InGa$_2$NAsP (Pm)
functional: SevenNet-0 (machine-learned potential)
atomic volume: 20.2 Å³ per atom

C$_{26}$H$_{12}$Se$_8$ (P$\bar{1}$)
functional: HSE06+D3(BJ)
atomic volume: 13.4 Å³ per atom

Ca$_2$Y$_3$Bi$_3$ (P6$_3$/mcm)
functional: r2SCAN+rVV10
atomic volume: 29.4 Å³ per atom

Sr4Pd4Si (P42/n)
functional: r2SCAN
atomic volume: 26.7 Å³ per atom

Al5P2AsBi2 (C2)
functional: r2SCAN
atomic volume: 25.0 Å³ per atom

Zn4InAlO7 (P63/mmc)
functional: r2SCAN
atomic volume: 11.5 Å³ per atom

LaMn$_4$Am$_3$O$_{12}$ (Pm)
functional: r2SCAN+U
atomic volume: 12.1 Å³ per atom

Cs$_2$CdZrO$_4$ (I$\bar{4}$)
functional: MACE-MPA-0 (machine-learned potential)
atomic volume: 23.4 Å³ per atom

Sr2Pt4Al5 (Fmmm)
functional: r2SCAN
atomic volume: 20.9 Å³ per atom

CsVS2 (C2/c)
functional: PET-OMat-S (machine-learned potential)
atomic volume: 31.7 Å³ per atom

SrTa$_4$O$_{11}$ (P6$_3$22)
functional: r2SCAN
atomic volume: 13.2 Å³ per atom
expt.: volume = 13.05 Å³/atom (295 K, diffraction)

BaCaSe2 (R-3m)
functional: PBEsol
atomic volume: 30.0 Å³ per atom

YGe$_2$ (P6/mmm)
functional: r2SCAN-L
atomic volume: 21.7 Å³ per atom

V2Pt (Fmmm)
functional: r2SCAN
atomic volume: 14.1 Å³ per atom

Ni6GaSe2 (I4mm)
functional: r2SCAN
atomic volume: 13.1 Å³ per atom

KTlPu$_2$Cl$_8$ (P2/m)
functional: r2SCAN+rVV10
atomic volume: 27.9 Å³ per atom